DFT results

Rb₃Mg₂HgBi₃ (Pmmn, No. 59) was studied in r2SCAN+rVV10, where its net spin moment equals 0.00 μ_B/atom.
Within PBEsol, KNaI₂ (P4/mmm, No. 123) is found to have a ρ_calc of 3.434 g/cm^3, an average nearest-neighbor distance of 3.367 Å, a mean bond length at the Na site for 6-fold coordination of 3.368 Å and a mean bond length at the K site for 6-fold coordination of 3.368 Å.
gamma-Si3N4 (Fd-3m) (+0.75% biaxial strain in the (001) plane) was studied in r2SCAN+D3(BJ), where its conduction-band effective mass equals 0.38 m₀. In experiments on Si3N4 (amorphous), the electron mass is 0.5 m_e (film, approximate value).
Ba₂SrHf₂SnO₉ (P-3m1, No. 164) was studied in DD-r2SCANH with spin-orbit coupling, where its calculated energy band gap equals 7.00 eV.
Within r2SCAN+rVV10, Rb₂CuTaSe₄ (Fddd, No. 70) is found to have a calculated energy band gap of 2.24 eV.
Li₄Si₂H (Cmmm, No. 65) was studied in r2SCAN, where its heat of formation equals -0.31 eV atom⁻¹.
Sr₄Se₃S (Pm-3m, No. 221) was studied in PBEsol, where its ρ_calc equals 4.421 g/cm^3, its average nearest-neighbor distance equals 3.075 Å, its lattice constant a equals 6.151 Å, its mean bond length at the S site for 6-fold coordination equals 3.075 Å and its mean bond length at the Se site for 6-fold coordination equals 3.075 Å.
Within PBE, Lu2S3 (R-3c) is found to have a ρ_calc of 6.17 g/cm^3, an E_compound − E_competing phases of 22 meV atom⁻¹ and a crystal binding energy relative to isolated atoms of 5.51 eV atom⁻¹. As measured, it has a density of 6.25 g/cm³ (corundum, X-ray density, X-ray diffraction).
SrBiMn₂O₆ (I4mm, No. 107) was studied in r2SCAN, where its heat of formation equals -2.15 eV atom⁻¹.
Within r2SCAN, Lu₁₂Ni₅Pd₂ (Imm2, No. 44) is found to have a ρ_calc of 10.52 g/cm^3, an E_compound − E_competing phases of 55 meV atom⁻¹, a crystal binding energy relative to isolated atoms of 4.79 eV atom⁻¹ and a N(E_F) of 0.88 per eV per atom.
monoclinic Mo₈O₂₃ (P2/c, No. 13) (non-spin-polarized) was studied in r2SCAN+rVV10, where its shear modulus equals 51.6 GPa and its modulus of elasticity equals 134 GPa.
ScTeI (P3m1, No. 156) was studied in HSE06, where its calculated energy band gap equals 2.08 eV.
The (100) surface of Rb2SiBrI5 (I4mm) (11.8 Å film) was studied in r2SCAN, where its average nearest-neighbor distance equals 2.866 Å, its geometric slab thickness excluding atomic radii equals 11.72 Å and its minimum interatomic distance equals 2.399 Å.
Within r2SCAN, PbInBr₃ (R-3, No. 148) is found to have a ρ_calc of 4.78 g/cm^3 and a crystal binding energy relative to isolated atoms of 2.76 eV atom⁻¹.
molybdenum(IV) telluride (MoTe₂) (R3m, No. 160) was studied in HSE06+D3, where its heat of formation equals -0.33 eV atom⁻¹. In the lab, MoTe2 (P21/m) shows a formation enthalpy of -84 kJ/mol (powder, 298.15 K, quoted from O'Hare and Hope).
AuSiP (P6₃mc, No. 186) was studied in HSE06, of the electrons alone, at long wavelengths, where its linear birefringence equals 0.060 and its n equals 3.330.
Within HSE06+D3, TaOF₂ (Cmmm, No. 65) is found to have a heat of formation of -2.82 eV atom⁻¹.
cubic double perovskite caesium silver antimony iodide (non-spin-polarized) was studied in r2SCAN, where its ρ_calc equals 4.79 g/cm^3 and its crystal binding energy relative to isolated atoms equals 2.39 eV atom⁻¹.
BaIn2Al2 (I4/mmm) was studied in r2SCAN, where its ρ_calc equals 5.25 g/cm^3, its crystal binding energy relative to isolated atoms equals 3.20 eV atom⁻¹ and its N(E_F) equals 0.18 per eV per atom.
ZrSiC₂ (P3m1, No. 156) was studied in MACE-MPA-0 (machine-learned potential), where its min. optical phonon freq. at Γ (imag. as negative) equals 126.7 1/cm.
Within r2SCAN, U2Co2Sn (Pbam) is found to have a ρ_calc of 12.56 g/cm^3, an E_compound − E_competing phases of 30 meV atom⁻¹, a crystal binding energy relative to isolated atoms of 4.87 eV atom⁻¹ and a N(E_F) of 1.15 per eV per atom.
Within time-dependent LDA, Tc₂BeB (Amm2, No. 38) is found to have an energy of the dominant peak in the electron energy-loss spectrum from time-dependent DFT of 26.6 eV.
HoRh₃O₆ (C2/m, No. 12) was studied in r2SCAN (remark: 4f moments left out), where its net spin moment equals 0.00 μ_B/atom.
beta-bismuth(I) iodide (C2/m, No. 12) was studied in r2SCAN+rVV10, where its electron density-of-states effective mass equals 0.38 m₀, its effective electron mass m_n* in the direction of lowest mass equals 0.11 m₀, its heaviest principal electron mass equals 2.27 m₀, its interband spacing to the next-higher band at the electron band edge equals 0.63 eV, its hole density-of-states effective mass equals 1.54 m₀ and its lowest hole effective mass in any crystal direction equals 0.52 m₀. Experiment gives it an electron mass of 0.15 m_e (2.6e+18 carriers per cm³, in the basal plane, Shubnikov-de Haas cyclotron mass).
Ta₃C₂N (P6₃/mmc, No. 194) (compare: mixture) was studied in PBEsol, where its V_0 (PBEsol) equals 10.84 Å³/atom and its PBEsol formation enthalpy ΔH_f at 0 K equals -0.889 eV atom⁻¹.
A sheet of Sb4Se3Te3 (Pm) (3 layers) was studied in PBE+D3(BJ) (remark: doubtful), where its cleavage energy E_cl equals 0.41 J/m^2.
Within LDA, PtCu₃ (Pmmm, No. 47) is found to have a calculated energy band gap of 0.00 eV. Experimentally, PtCu3 (disordered fcc (A1), Fm-3m) has a band gap of 0 eV (metallic, no gap).
NbNi₅Ga₄ (P6₃/mmc, No. 194) was studied in a learned potential, Reuss's bound at 300 K, on a structure that the potential relaxed and DFT didn't, where its MLIP-predicted bulk modulus (Reuss average) at 300 K equals 162.3 GPa.
Within HSE06, KSrBiZrO6 (F-43m) is found to have a net spin moment of 0.00 μ_B/atom.
Within r2SCAN+D4, gallium(III) iodide (GaI₃) (P2₁/c, No. 14) is found to have a ρ_calc of 4.48 g/cm^3 and an E_compound − E_competing phases of -132 meV atom⁻¹. In the lab, GaI3 (P21/c) shows a density of 4.5 g/cm³ (monoclinic, 298 K).
Within PBEsol, rhombohedral barium titanium oxide (+1.5% uniaxial strain parallel to [0001]) is found to have a conduction-band effective mass of 1.03 m₀. As measured, BaTiO3 (P4mm) has an electron mass of 6.5 m_e (n-type).
Within PBE, GdAu₃ (Fm-3m, No. 225) is found to have a heat of formation of -0.66 eV atom⁻¹.